1. SiSe<sub>2</sub> (#137), NM calculation: r2SCAN+rVV10 heat of formation -0.45 eV atom⁻¹; vs experiment: SiSe2 (Ibam): formation enthalpy -180 kJ/mol (298 K, thermochemical tables)
2. Na3HoSc2Se6 (C2/m): DFT (r2SCAN) heat of formation -1.89 eV atom⁻¹
3. stannite Cu<sub>2</sub>HgGeS<sub>4</sub> (#121): DFT-PBEsol heat of formation -0.34 eV atom⁻¹
4. W(Te<sub>1−x</sub>Se<sub>x</sub>)<sub>2</sub> (x = 0.3665) (#194), statistically disordered mixed crystal: r2SCAN+rVV10 heat of formation -0.26 eV atom⁻¹
5. monoclinic CuF<sub>2</sub>: PET-OMat (a learned potential that was trained on PBE), at its own relaxed structure and not DFT's heat of formation -1.51 eV atom⁻¹; vs experiment: formation enthalpy -542.7 kJ/mol (298 K)
6. barium manganese iridium oxide Ba<sub>2</sub>MnIrO<sub>6</sub> (#225): r2SCAN+U heat of formation -2.21 eV atom⁻¹
7. C10H12N2 (Cc): r2SCAN+rVV10 heat of formation -0.06 eV atom⁻¹
8. europium gadolinium osmium oxide Eu<sub>2</sub>GdOsO<sub>6</sub> (#148): DFT (r2SCAN) heat of formation -2.72 eV atom⁻¹
9. ScTiRuRh intermetallic (#99): DFT (r2SCAN) heat of formation -0.88 eV atom⁻¹
10. In4Ga3AlAs8 (P-4m2): DFT (LDA) (remark: doubtful: it includes the strain energy of another functional's geometry) heat of formation -0.26 eV atom⁻¹
11. zirconium lead oxide ZrPb<sub>3</sub>O<sub>8</sub> (#21): AM05 (remark: doubtful: it includes the strain energy of another functional's geometry) heat of formation -1.41 eV atom⁻¹
12. LiNb8O10 (I41/amd): DFT (r2SCAN) heat of formation -2.30 eV atom⁻¹